formula & symmetry & case & method & remark & result & experimental value \\
\hline
Mn2TaAl & P4/mmm & - & DFT-r2SCAN & - & formation energy from the elements -0.2 eV atom⁻¹ & - \\
MgMn3GeSe2 & P4/nmm & - & DFT-r2SCAN & - & maximum atomic magnetic moment μ$_{max}$ 4.08 μB; magnetization 0.00 T; energy change from FM to the most stable non-FM ordering -311 meV per magnetic atom & - \\
BaO$_{7}$Sc$_{4}$ & Pmmn & - & DFT-r2SCAN & - & theoretical bandgap 4.6 eV & - \\
B$_{3}$P$_{2}$S & R$\bar{3}$m & - & HSE06+D3 & - & magnetic moment per atom 0.0 μB per atom & - \\
Lu2WO6 & P42/mnm & - & DFT-HSE06 & - & V/N 13 Å³/atom & Lu2WO6 (P2/c): volume = 11.96 Å³/atom (300 K, diffraction) \\
strontium zinc oxide (SrZnO$_{2}$) & Pna2$_{1}$ & - & DFT-r2SCAN & - & hole effective mass along c 6.6 m₀; m$_{h}$* (∥ a) 12 m₀; hole mass along the b-axis 14 m₀ & - \\
As$_{2}$CsO$_{8}$U & P$\bar{3}$m1 & - & r2SCAN+U & - & E$_{hull}$ 20 meV/atom; mass density 4.39 g/cm3 & - \\
Ca$_{8}$Sn$_{2}$Zn & C2/m & - & DFT-r2SCAN & - & mean Bader effective charge Q$_{B}$ of Ca 1.14 e; mean Bader effective charge Q$_{B}$ of Zn -3.45 e; mean Bader effective charge Q$_{B}$ of Sn -2.82 e & - \\
CaCd$_{2}$Cs$_{2}$Se$_{4}$ & C2/m & (010) biaxial strain, ε = -1% & DFT-PBEsol & - & static ε$_{r}$ 11 & - \\
dimanganese boride (Mn$_{2}$B) & I4/mcm & +2% (100) biaxial strain, out-of-plane dimension fixed & DFT-r2SCAN & - & softest optical mode frequency at q = 0 (negative if unstable) 203.3 1/cm & - \\
CsH$_{5}$O$_{8}$P$_{2}$ & P$\bar{1}$ & - & DFT-PBEsol & - & V/N 12 Å³/atom & volume = 12.22 Å³/atom (diffraction) \\
C$_{24}$H$_{18}$NPS & P$\bar{1}$ & - & RS-DDH & - & theoretical direct band gap 4.934 eV & - \\
NbS$_{7}$SeW$_{3}$ & - & 2D slab & DFT-PBEsol & doubtful & E$_{vac}$ − E$_{F}$ 5.6 eV & - \\
GdCoIn5 & P4/mmm & - & DFT-r2SCAN & - & minimum cobalt–indium bond distance d$_{min}$ 2.69 Å; minimum gadolinium–indium bond distance d$_{min}$ 3.22 Å & - \\
B$_{3}$Mn$_{5}$ & I4/mcm & double counting: fixed, bands: r2scan, kelvin: 600 & r2SCAN+DMFT at 600 K with a fixed double counting & - & percentage of magnetic-ion-derived states at the poorer edge of the DMFT gap E$_{g}$, reported as 0 if E$_{g}$ is zero or set by a wide band 0.00 % & - \\
trigonal LaCrTeO₆ & P3̄1c, No. 163 & - & r2SCAN+U & - & shear modulus G 60 GPa; elastic modulus (E) 158 GPa & - \\
Mg2SnS4 & Pnma & - & r2SCAN with spin–orbit coupling & - & spin splitting of the valence band 0.00 meV; α (VB spin splitting) 0.00 eV Å; spin-orbit-induced spin splitting in the conduction band 0.00 meV; spin-splitting parameter α of the conduction band 0.00 eV Å & - \\
Cl$_{5}$Gd$_{2}$ & P2$_{1}$/m & - & r2SCAN+rVV10 shifted to the HSE06 gap & - & theoretical onset energy in excess of the band gap E$_{g}$ 0.14 eV; direct absorption onset at α = 10 μm⁻¹ 2.01 eV; optical absorption coefficient for vertical transitions at a wavelength of 589 nm 13 per μm; theoretical maximum power conversion efficiency of a 0.5 μm thick solar cell from direct absorption 27.8 % & - \\
AlMoSc & Amm2 & - & DFT-r2SCAN & - & theoretical bandgap 0.0 eV & - \\
zinc metasilicate (ZnSiO$_{3}$) & Pnma & - & rigid-ion Morse (force field) & - & softest optical mode frequency at q = 0 (negative if unstable) 105.4 1/cm & - \\
Na$_{4}$P$_{2}$Zn & R$\bar{3}$m & - & r2SCAN+rVV10 & - & mean Bader effective charge Q$_{B}$ of Na 0.81 e; mean Bader effective charge Q$_{B}$ of Zn 0.11 e; mean Bader effective charge Q$_{B}$ of P -1.68 e & - \\
La$_{3}$MgN & Pmmm & - & SevenNet-0 (machine-learned potential) & without LO-TO splitting & highest phonon wavenumber at q = 0 (without LO–TO splitting) 224 1/cm & - \\
Co$_{3}$Ga$_{16}$Gd$_{4}$ & P4/mmm & - & DFT-r2SCAN & - & intraband plasma frequency 2.65 eV; rms Fermi velocity ⟨v_F²⟩^(1/2) 5.35 ×10⁵ m/s; figure of merit ρ$_{0λ}$ 40.2 ×10⁻¹⁶ Ω m²; plasma frequency along the direction where it is lowest 1.46 eV; maximum plasma energy ħω_p 3.07 eV; best-axis ρλ 30.8 ×10⁻¹⁶ Ω m² & - \\
Zr2IrPdCu2Al2 & P-4m2 & - & DFT-r2SCAN & - & bare Drude plasma energy 3.56 eV; lowest plasmon excitation energy 15.24 eV; absorptance averaged over the solar spectrum in the opaque limit 49 %; luminous transmittance T$_{lum}$ for a 10 nm thin film 27 %; spectral extent of optical hyperbolicity 0.00 eV; average interband dielectric loss factor ε″ over the 800–2500 nm band 24 & - \\